DFT results

When Mg2In7 (P-31m) is calculated with r2SCAN meta-GGA, the field gradient Vzz (Mg) is -0.57 ×10²¹ V/m², the field gradient's asymmetry (Mg) is 0.00, the quadrupole coupling size (Mg) is 2.73 MHz and the highest NQR line (Mg) is 0.820 MHz.
When LaF3 (Pnma) is calculated with r2SCAN meta-GGA, the field gradient Vzz (La) is 11.1 ×10²¹ V/m², the field gradient's asymmetry (La) is 0.41, the quadrupole coupling size (La) is 55.1 MHz and the highest NQR line (La) is 11.6 MHz. When LaF3 (P-3c1) is measured, the field gradient asymmetry is 0.82 (for La, by nuclear magnetic resonance, on a powder) and the quadrupole coupling is 15.9 MHz (for La, for ¹³⁹La, by nuclear magnetic resonance, on a powder).
We ran r2SCAN meta-GGA on GdCoGa5 (P4/mmm) and found that its field gradient Vzz (Gd) is -0.64 ×10²¹ V/m², its field gradient's asymmetry (Gd) is 0.54, its quadrupole coupling size (Gd) is 19.6 MHz and its highest NQR line (Gd) is 10.3 MHz.
We ran r2SCAN+rVV10 on C10H10Cl5FeN2 (Ama2) and found that its field gradient Vzz (Fe) is 2.97 ×10²¹ V/m² and its field gradient's asymmetry (Fe) is 0.21.